1. Mo<sub>3</sub>NbSe<sub>7</sub>Te (P3m1, #156), (0001) in-plane biaxial strain of +1%: PBEsol+DMFT γ 8.44 mJ/(mol K²)
2. ZnHgS<sub>2</sub> (R3m, #160): r²SCAN, harmonic, at constant volume C<sub>V</sub>(298 K) from r2SCAN harmonic phonons 92.4 J/(mol K)
3. In<sub>3</sub>Ti<sub>3</sub>Hf<sub>2</sub> (Immm, #71): r2SCAN E above hull 13 meV per atom, E<sub>coh</sub> per atom 4.47 eV per atom, electronic density of states at the Fermi level N(E<sub>F</sub>) 0.51 per eV per atom, bare Sommerfeld coefficient 9.52 mJ/(mol K²), volumetric mass density 8.76 g/cm^3, DFT+SOC formation energy -0.229 eV per atom
4. AlNi<sub>4</sub>Si<sub>3</sub> (P-6m2, #187), double counting: fixed, bands: r2scan, kelvin: 600: r²SCAN+DMFT at 600 K with a fixed double counting magnetic-ion PDOS normalized to the total DOS at the poorer DMFT gap edge (0 when the gap is absent or determined by a wide band) 0.00 %, electronic heat capacity coefficient by DMFT 4.0 mJ/(mol K²)
5. NiHfAs (P6<sub>3</sub>/mmc, #194): PBEsol+DMFT γ 5.226 mJ/(mol K²)
6. Ti2Ag (I4/mmm), -2.25% uniaxial strain along [001]: PBEsol+DMFT γ 4.155 mJ/(mol K²)
7. HfNaTe<sub>2</sub> (P-3m1, #164): r²SCAN+rVV10 E above hull 27 meV per atom, E<sub>coh</sub> per atom 4.20 eV per atom, electronic density of states at the Fermi level N(E<sub>F</sub>) 0.48 per eV per atom, bare Sommerfeld coefficient 4.52 mJ/(mol K²), volumetric mass density 6.96 g/cm^3, DFT+SOC formation energy -0.987 eV per atom
8. Mg3HgSe4 (Pmn21): r²SCAN+rVV10 S<sub>vib</sub>(50 K) 52.0 J/(mol K), S<sub>vib</sub>(100 K) 118.4 J/(mol K), S<sub>vib</sub>(200 K) 222.4 J/(mol K), S<sub>vib</sub>(298 K) 294.4 J/(mol K), S<sub>vib</sub>(600 K) 428.0 J/(mol K), S<sub>vib</sub>(1000 K) 528.8 J/(mol K)
9. glassy C-H-Si-O (23 at.% H, 9 at.% Si and 8 at.% O, balance C, 2.259 g/cm3): r²SCAN+rVV10 (remark: a learned potential made the glass) vibrational entropy at room temperature 0.814 k_B per atom, zero-point energy 185 meV per atom
10. monoclinic TlBi2Sn2PTe4 (Cm, #8), temperature: 300: PET-OMat, anharmonic (SCPH), at 300 K, on a structure that the potential relaxed and DFT didn't V(300 K) from SCPH with an ML potential 33.73 Å3/atom, MLP-based SCPH phonon entropy S<sub>ph</sub> at room temperature 527 J/(mol K)
11. Ga<sub>2</sub>InAu<sub>2</sub> (P6<sub>3</sub>/mmc, #194): r2SCAN S<sub>vib</sub>(50 K) 38.0 J/(mol K), S<sub>vib</sub>(100 K) 95.0 J/(mol K), S<sub>vib</sub>(200 K) 171.0 J/(mol K), S<sub>vib</sub>(298 K) 219.0 J/(mol K), S<sub>vib</sub>(600 K) 305.0 J/(mol K), S<sub>vib</sub>(1000 K) 368.5 J/(mol K)
12. Cu(IO3)2 (P21): r²SCAN+U, quasi-harmonic to first order, at constant pressure, with the electrons' part, if any constant-pressure heat capacity C<sub>p</sub> at room temperature calculated with r2SCAN+U 178.2 J/(mol K)
13. CoBaGe<sub>3</sub> (I4mm, #107): r2SCAN E above hull 120 meV per atom, E<sub>coh</sub> per atom 3.98 eV per atom, electronic density of states at the Fermi level N(E<sub>F</sub>) 0.38 per eV per atom, bare Sommerfeld coefficient 4.50 mJ/(mol K²), volumetric mass density 6.82 g/cm^3
14. Be<sub>2</sub>CaN<sub>2</sub> (I4/mcm, #140): r²SCAN, quasi-harmonic to first order, at constant pressure, with the electrons' part, if any C<sub>P</sub> (r²SCAN, T = 300 K) 77.5 J/(mol K)
15. PtSc<sub>3</sub>N (Pnma, #62): r2SCAN E above hull 19 meV per atom, E<sub>coh</sub> per atom 5.99 eV per atom, electronic density of states at the Fermi level N(E<sub>F</sub>) 0.85 per eV per atom, bare Sommerfeld coefficient 10.00 mJ/(mol K²), volumetric mass density 6.95 g/cm^3, DFT+SOC formation energy -1.484 eV per atom
16. Ca3Al2O6 (I4/mmm): r2SCAN S<sub>vib</sub>(50 K) 6 J/(mol K), S<sub>vib</sub>(100 K) 36 J/(mol K), S<sub>vib</sub>(200 K) 118 J/(mol K), S<sub>vib</sub>(298 K) 191 J/(mol K), S<sub>vib</sub>(600 K) 354 J/(mol K), S<sub>vib</sub>(1000 K) 487 J/(mol K); vs observed: Ca3Al2O6 (Pa-3): standard entropy = 49.1 cal/(mol K) (298 K)
17. quaternary Heusler AlCoFeTi: PET-OMAD-S (machine-learned potential) lowest zone-center optical phonon frequency (negative if imaginary) 271.0 cm-1, mean linear thermal expansivity at room temperature 8.219 10⁻⁶/K, heat-capacity-weighted average of the mode Grüneisen parameters at room temperature 1.544, constant-pressure heat capacity (Cp) at room temperature 87.84 J/(mol K), entropy S at T = 298.15 K 86.48 J/(mol K)
18. Ru<sub>2</sub>SrAs<sub>2</sub> (I4/mmm, #139): r2SCAN E above hull 0.0 meV per atom, E<sub>coh</sub> per atom 4.79 eV per atom, electronic density of states at the Fermi level N(E<sub>F</sub>) 0.33 per eV per atom, bare Sommerfeld coefficient 3.85 mJ/(mol K²), volumetric mass density 7.34 g/cm^3; vs observed: Sommerfeld coefficient = 4.1 mJ/(mol K²) (below 8 K, from the heat capacity, on a polycrystal)
19. Ni<sub>2</sub>CaO<sub>4</sub> (Pnma, #62): r²SCAN+U E above hull 10 meV per atom, electronic density of states at the Fermi level N(E<sub>F</sub>) 0.28 per eV per atom, bare Sommerfeld coefficient 4.55 mJ/(mol K²), volumetric mass density 5.33 g/cm^3
20. NiPd (Cmcm): r2SCAN E above hull 87 meV per atom, E<sub>coh</sub> per atom 4.30 eV per atom, electronic density of states at the Fermi level N(E<sub>F</sub>) 1.28 per eV per atom, bare Sommerfeld coefficient 6.04 mJ/(mol K²), volumetric mass density 10.59 g/cm^3
21. PdBa<sub>3</sub>NaO<sub>6</sub> (R-3c, #167): r2SCAN E above hull 0.0 meV per atom, E<sub>coh</sub> per atom 4.63 eV per atom, electronic density of states at the Fermi level N(E<sub>F</sub>) 0.60 per eV per atom, bare Sommerfeld coefficient 15.5 mJ/(mol K²), volumetric mass density 6.04 g/cm^3
22. MgCdZn4O6, (100) film, about 13 Å thick ({001} on the underlying tetragonal axes), with Cu for the outermost Zn: PBEsol+DMFT γ 31.33 mJ/(mol K²)
23. NiP (Cmcm, #63): PBEsol+DMFT γ 1.948 mJ/(mol K²)
24. LaCuO3 (R-3c), -3% uniaxial strain along [0001]: PBEsol+DMFT γ 3.655 mJ/(mol K²)